Calculated properties

rock-salt ScN (space group Fm-3m) was studied in r2SCAN, where its calculated direct band gap equals 1.300 eV. Experiment gives it a smallest direct gap of 2.1 eV (rock-salt). hexagonal LiO (space group P6<sub>3</sub>/mmc) (+3% equibiaxial strain in (11-20)) was studied in HSE06@PBE, where its calculated direct band gap equals 4.248 eV. When unstrained LiO (P63/mmc) is measured, the optical gap is 3.0 eV (powder, 295 K, UV/Vis diffuse reflectance). Within GW (G₀W₀@LDA), marcasite-type OsP<sub>2</sub> (remark: doubtful: the step to a band edge, which was taken from another method's bands, may not hold here) is found to have a calculated direct band gap of 0.784 eV. ordered Ge<sub>0.3</sub>Si<sub>0.7</sub> (space group Cm) was studied in HSE06@PBE, where its calculated direct band gap equals 1.387 eV. Within HSE06@PBE, Li<sub>3</sub>Sb (space group Fm-3m) (+1.8% [001]/[110] shear strain) is found to have a calculated direct band gap of 2.972 eV. As measured, Li3Sb (Fm-3m) has a smallest direct gap of 3.1 eV (film, optical). elpasolite Cs<sub>2</sub>NaYF<sub>6</sub> was studied in LDA, where its calculated direct band gap equals 7.463 eV. half-Heusler TiPtGe was studied in WC, where its calculated direct band gap equals 1.853 eV. rock salt CaSe (+2.25% [001] uniaxial strain) was studied in GW (G₀W₀@PBE), where its calculated direct band gap equals 4.625 eV. Experimentally, unstrained CaSe (NaCl structure, Fm-3m) has a smallest direct gap of 4.9 eV (2 K, at X). Within HSE06, Cs2NaSbCl6 double perovskite (space group Fm-3m) is found to have a calculated direct band gap of 4.081 eV. Within HSE06, an ultrathin sheet of GeC is found to have a calculated direct band gap of 2.885 eV. cubic KTaO<sub>3</sub> (-3% [001] uniaxial strain) was studied in PBEsol, where its calculated direct band gap equals 2.659 eV. In the lab, unstrained KTaO3 (Pm-3m) shows a smallest direct gap of 4.15 eV (295 K, spectroscopic ellipsometry). Within HSE06, B<sub>2</sub>NAs (space group P-4m2) is found to have a calculated direct band gap of 0.783 eV. wurtzite BP was studied in r2SCAN+D3(BJ), where its calculated direct band gap equals 2.943 eV. As measured, BP (F-43m) has a smallest direct gap of 4.25 eV (film, photo- and electroreflectance). Within HSE06@PBE, MgO ((111) plane strained biaxially by +2%, remaining dimensions unchanged) is found to have a calculated direct band gap of 6.010 eV. Experimentally, unstrained MgO (Fm-3m) has a band gap of 7.83 eV. NaN3 (space group R-3m) (+3% uniaxial strain along [0001]) was studied in mBJ, where its calculated direct band gap equals 5.616 eV. SrI2 (space group Fm-3m) was studied in r2SCAN, where its calculated direct band gap equals 3.603 eV.